First-principles data

[GGA-PBEsol] PtSnO2 (space group #166): density of states N(E) averaged over approximately EF ± 0.2 eV = 0.409 states/eV per atom, average electron speed at the Fermi level = 4.708 10⁵ m/s
[GGA-PBEsol] MgCuO2 (space group #187): density of states N(E) averaged over approximately EF ± 0.2 eV = 0.450 states/eV per atom, average electron speed at the Fermi level = 2.893 10⁵ m/s
[GGA-PBEsol] AlB2-type ScB2 (space group #191): density of states N(E) averaged over approximately EF ± 0.2 eV = 0.307 states/eV per atom, average electron speed at the Fermi level = 6.079 10⁵ m/s, Voigt–Reuss–Hill shear modulus = 202.3 GPa, VRH Young's modulus = 454.3 GPa, C11 = 512.4 GPa, C12 = 50.40 GPa; vs experimental value: Young's modulus = 480 GPa (experiment quoted from Levchenko et al.)
[r²SCAN] rhombohedral Sb, at p = 1 GPa (remark: doubtful): density of states N(E) averaged over approximately EF ± 0.2 eV = 0.078 states/eV per atom